Calculated properties

Within r2SCAN, V5Be2B4 (space group Immm, No. 71) (NM calculation) is found to have an E_form of -0.6 eV/atom.

Within r2SCAN, Li5Cr3O8 (space group F222, No. 22) is found to have a highest magnetic moment on any atom of 2.03 μB, a Js of 0.61 T, a modulus of the electron spin polarization P(EF) of 100 % and an energy gain of the FM state over the most stable alternative spin configuration of 29 meV per magnetic atom.

Within r²SCAN+rVV10, BiCo3O6 (space group Cmcm) (no spin) is found to have an E_form of -1.3 eV/atom.

Within PET-MAD-S 1.6 (machine-learned potential), delafossite AgInO2 is found to have a cell volume per atom of 15 Å3/atom. Measurements on AgInO2 (R-3m) find a volume of 14.63 Å³/atom (diffraction).

Within r²SCAN+rVV10, TlMgPS4 (space group I-4) is found to have a cell volume per atom of 24 Å3/atom.

Within an independent-particle absorption spectrum (r²SCAN+rVV10, shifted to HSE06's gap), Ba2OI2 (space group Ibam, No. 72) is found to have a birefringence value (Δn) at λ = 589 nm of 0.021, a refractive index at 589 nm of 1.98 and a calculated optical absorption edge minus bandgap of 0.86 eV.

Within r²SCAN, from the optical spectrum, AcBiI (space group Cmcm) (wavelength: 633, thickness: 10) is found to have a plasma frequency of the conduction electrons of 3.15 eV.

Within LDA, zinc blende BP (space group F-43m, No. 216) (pressurized to 2 GPa) is found to have a cell volume per atom of 11 Å3/atom. Experimentally, BP (F-43m) at ambient pressure has a volume of 11.68 Å³/atom (diffraction).

TiTaW2 (space group P4/mmm) was studied in PBE, where its electronic density of states near the Fermi level (within about 0.2 eV) equals 1.191 states/eV per atom and its average vF equals 4.917 10⁵ m/s.

Within PET-OMat-S (machine-learned potential), TiMo2 (space group I4/mmm, No. 139) is found to have an incompressibility of 189 GPa.

Mg2SiO4 (space group Fd-3m) was studied in HSE06@PBE, where its calculated bandgap equals 7.0 eV. In the lab, Mg2SiO4 (forsterite, Pnma) shows a band gap of 8.8 eV (298 K, approximate value).

orthorhombic GdMnO3 was studied in r²SCAN+U+rVV10, where its highest magnetic moment on any atom equals 6.85 μB, its Js equals 0.61 T and its energy gain of the FM state over the most stable alternative spin configuration equals -12 meV per magnetic atom.

ThMn2GaC (space group Cmcm, No. 63) was studied in r2SCAN, where its cell volume per atom equals 16 Å3/atom.

Within r²SCAN+U, FeNbO4 (space group C2/m, No. 12) is found to have a G-modulus of 94.7 GPa and an elastic modulus (E) of 244 GPa.

PrOsC2 (space group Amm2, No. 38) was studied in PET-OMat, where its isochoric thermal pressure coefficient γV (ML potential, 300 K) equals 0.14 MPa/K.

Within r²SCAN+rVV10, KMn2SbSe (space group C2/m, No. 12) is found to have a DOS effective mass of electrons mde of 2.04 m0, a minimum directional electron effective mass of 1.22 m0, a heaviest principal electron mass of 1.44 m0, a vertical energy gap from the conduction band edge to the next band up of 0.24 eV, a valence-band DOS effective mass of 2.68 m0 and a hole effective mass in the lightest direction of 0.24 m0.

Within PBE, Cr6CSb2N (space group Fm-3m) (no spin) is found to have a calculated bandgap of 0.0 eV.

KPt2As2 (space group P2_1/m, No. 11) was studied in r2SCAN, where its ρ_calc equals 9.46 g cm⁻³, its E_coh equals 4.06 eV/atom and its density of states at the Fermi level equals 0.35 per eV per atom.

Within r2SCAN, Sr2MgReO6 (space group I4/m) is found to have a ρ_calc of 6.53 g cm⁻³, an E_compound − E_competing phases of -31 meV atom⁻¹, an E_coh of 5.71 eV/atom and a density of states at the Fermi level of 0.36 per eV per atom.

NaRuO3 (space group Pnna, No. 52) was studied in r2SCAN, where its cell volume per atom equals 12 Å3/atom.

Within r2SCAN, BiCdS2Br (space group C2/m) is found to have an E_form of -0.7 eV/atom.

Within r2SCAN, C15b CaMgNi4 is found to have a net spin moment of 0.2 μB/atom.

Rb2K2BeP2 (space group R-3m, No. 166) was studied in HSE06, where its calculated smallest direct band-gap energy Eg,dir equals 1.79 eV.

Within r²SCAN+rVV10, HgCdSiTe4 (space group I-4, No. 82) is found to have a cell volume per atom of 34 Å3/atom.

MgAgBi (space group F-43m) was studied in PET-OMAD-S (machine-learned potential) (remark: without LO-TO splitting), where its highest phonon wavenumber at q = 0 (without LO–TO splitting) equals 158 cm^-1.

Within r²SCAN+rVV10, RbMn3CrO8 (space group P-3m1, No. 164) is found to have a G-modulus of 31 GPa and an elastic modulus (E) of 79 GPa.

hexagonal ZnTe (space group P6_3mc, No. 186) (pressurized to 1.5 GPa) was studied in LDA, where its harmonic average of the effective mass of holes over crystal directions equals 0.237 m0. As measured, ZnTe (zincblende, F-43m) at ambient pressure has a hole mass of 0.68 m_e (300 K).

KCuTe (space group P6_3/mmc, No. 194) was studied in r²SCAN+rVV10, where its ρ_calc equals 4.56 g cm⁻³, its E_compound − E_competing phases equals -4 meV atom⁻¹ and its E_coh equals 3.21 eV/atom.

Within HSE06+D3, TiO2 (space group Pmmn) is found to have a calculated bandgap of 4.8 eV. In the lab, TiO2 (tetragonal) shows a band gap of 3.05 eV.

rock salt MgS (strained +3% in shear between [110] and [001]) was studied in HSE06@PBE, where its calculated minimum direct band gap equals 4.796 eV.

CuTi2Se4 (space group C2/m, No. 12) was studied in r²SCAN+rVV10, where its E_form equals -1.1 eV/atom.

Within r²SCAN+rVV10, Cs2ZrI6 (space group P6_3mc, No. 186) is found to have a ρ_calc of 4.78 g cm⁻³, an E_compound − E_competing phases of 8 meV atom⁻¹ and an E_coh of 3.27 eV/atom.